| compound | space group | functional | remark | result | lab value |
|---|---|---|---|---|---|
| rubidium diuranate (Rb2U2O7) | P21/c | HSE | - | theoretical least direct gap 3.64 eV; theoretical band gap with spin-orbit coupling 3.14 eV; theoretical least direct gap with spin-orbit coupling 3.14 eV | - |
| Li4V2OF7 | Cm | HSE | - | theoretical least direct gap 1.36 eV | - |
| LaPaGe2O8 | I-4m2 | r²SCAN | - | theoretical least direct gap 3.33 eV; theoretical band gap with spin-orbit coupling 3.01 eV | - |
| cerium pentaphosphate (CeP5O14) | Pmna | r2SCAN+U | - | theoretical least direct gap 2.05 eV | - |
| Na2UNbO6 | P4mm | HSE | - | theoretical least direct gap 3.61 eV | - |
| Na3Ta3WN8 | R-3m | HSE | - | theoretical least direct gap 1.91 eV; theoretical band gap with spin-orbit coupling 1.80 eV; theoretical least direct gap with spin-orbit coupling 1.80 eV | - |
| Na2Sc2PaS6 | C2/m | HSE | - | theoretical least direct gap 1.62 eV | - |
| Tl2SnP2S6 | P-3m1 | HSE | - | theoretical least direct gap 1.26 eV; theoretical band gap with spin-orbit coupling 1.02 eV | - |
| Cr2UTcO8 | Cmmm | HSE | - | theoretical least direct gap 1.55 eV | - |
| Sr3Te2S | P-3m1 | HSE | - | theoretical least direct gap 3.13 eV; theoretical band gap with spin-orbit coupling 2.12 eV; theoretical least direct gap with spin-orbit coupling 3.00 eV | - |
| BiTeSe | C2/m | GW (G₀W₀@r2SCAN) | - | theoretical least direct gap 0.79 eV; quasiparticle weight at valence top 0.75; quasiparticle weight at conduction bottom 0.75 | - |
| ordered Ba3BiAs0.5P0.5 | P21/c | HSE | - | theoretical least direct gap 1.19 eV; theoretical band gap with spin-orbit coupling 1.00 eV; theoretical least direct gap with spin-orbit coupling 1.00 eV | - |
| LiScSe2 | R-3m | HSE | - | theoretical least direct gap 3.00 eV; theoretical band gap with spin-orbit coupling 1.85 eV; theoretical least direct gap with spin-orbit coupling 2.84 eV | - |
| Na3Tm2ScO6 | C2/m | HSE | 4f levels left out | theoretical least direct gap 6.16 eV | - |
| LiGaS2 | Pna21 | HSE | - | theoretical least direct gap 4.25 eV; theoretical band gap with spin-orbit coupling 4.23 eV | optical gap 4.02 eV (at 80 K, from a Tauc plot of absorption, on a single crystal) |
| Ba2ZnHfSe5 | Cmc21 | r2SCAN+rVV10 | - | theoretical least direct gap 1.07 eV; theoretical band gap with spin-orbit coupling 0.88 eV | - |
| rhombohedral BTO | - | GW (G₀W₀@r2SCAN) | - | theoretical least direct gap 4.65 eV; quasiparticle weight at valence top 0.74; quasiparticle weight at conduction bottom 0.75; theoretical band gap with spin-orbit coupling 4.24 eV; theoretical least direct gap with spin-orbit coupling 4.60 eV | BaTiO3 (tetragonal, P4mm): smallest direct gap 3.13 eV (single crystal, 298 K, from k^2 extrapolation, optical absorption edge), band gap 3.2 eV |
| Ba2SnS4 | P21/m | HSE | - | theoretical least direct gap 3.17 eV; theoretical band gap with spin-orbit coupling 3.16 eV; theoretical least direct gap with spin-orbit coupling 3.16 eV | - |
| NaLiCdBr4 | Imma | r2SCAN+rVV10 | - | theoretical least direct gap 3.47 eV | - |
| AlNbO4 | I41md | HSE | - | theoretical least direct gap 3.67 eV; theoretical band gap with spin-orbit coupling 3.66 eV | - |
| K2NaUSe4 | P2/m | r2SCAN+rVV10 | - | theoretical least direct gap 1.05 eV; theoretical band gap with spin-orbit coupling 0.80 eV | - |
| Ba2SrIrO6 | Fm-3m | HSE | - | theoretical least direct gap 1.93 eV | - |
| Li6Pu2O7 | P-1 | HSE | - | theoretical least direct gap 3.16 eV | - |
| double perovskite Cs2NaBiBr6 | - | HSE | - | theoretical least direct gap 4.10 eV; theoretical band gap with spin-orbit coupling 3.11 eV; theoretical least direct gap with spin-orbit coupling 3.40 eV | - |
| CeZrV2O6 | R3 | HSE | - | theoretical least direct gap 2.03 eV | - |
| Ag2Mo2O7 | P-1 | HSE06+D3 | - | theoretical least direct gap 3.32 eV | smallest direct gap 2.71 eV (diffuse reflectance) |
| CoFe5(PO4)6 | R3 | HSE | - | theoretical least direct gap 2.99 eV | - |
| lithium gallate (LiGaO2) | I-42d | HSE | - | theoretical least direct gap 5.07 eV; density 4.19 g/cm³; energy above competing phases 18 meV/atom | LiGaO2 (Pna21): band gap 5.6 eV (powder, optical band gap); LiGaO2 (orthorhombic, class 2mm, Pna21): density 4.19 g/cm³ |
| Li2CrO3 | C2/c | HSE | - | theoretical least direct gap 3.58 eV | - |
| PuSe2Br2 | P-1 | HSE | - | theoretical least direct gap 0.94 eV | - |
| CuTaF6 | R-3 | HSE | - | theoretical least direct gap 2.85 eV; theoretical band gap with spin-orbit coupling 2.69 eV; theoretical least direct gap with spin-orbit coupling 2.71 eV | - |
| cubic antiperovskite Ca3GeO | Pm-3m | HSE | - | theoretical least direct gap 0.48 eV; theoretical band gap with spin-orbit coupling 0.43 eV; theoretical least direct gap with spin-orbit coupling 0.43 eV | Ca3GeO (Imma): optical gap 0.8 eV (from a Tauc plot for a direct gap, at room temperature, by diffuse reflectance, on a pressed powder) |